orthorhombic hafnium diphosphide (Pnma)
functional: r2SCAN, from the optical spectrum
free-carrier plasma frequency ω_p: 2.10 eV

orthorhombic KNb3O7 (Pmmm), wavelength: 633, thickness: 200
functional: PBEsol, from the optical spectrum
free-carrier plasma frequency ω_p: 4.16 eV

tetragonal Ca3ZrN4 (I4/mmm)
functional: r2SCAN+rVV10, from the optical spectrum
free-carrier plasma frequency ω_p: 2.64 eV

tetragonal ScMgIn4 (P4/mmm), wavelength: 300, thickness: 10
functional: PBE, from the optical spectrum
free-carrier plasma frequency ω_p: 5.44 eV

rhombohedral CsAu3 (R-3m)
functional: r2SCAN, from the optical spectrum
free-carrier plasma frequency ω_p: 6.11 eV

hexagonal thorium diboride (P6/mmm)
functional: r2SCAN, from the optical spectrum
free-carrier plasma frequency ω_p: 4.51 eV

hexagonal tantalum(IV) sulfide (P6_3/mmc)
functional: r2SCAN, from the optical spectrum
free-carrier plasma frequency ω_p: 2.11 eV
lab value: plasma energy = 2.98 eV (roughly, in the basal plane, from the integrated optical conductivity, on a single crystal)

tetragonal Mg7Pt2C (I4/mmm)
functional: r2SCAN, from the optical spectrum
free-carrier plasma frequency ω_p: 5.62 eV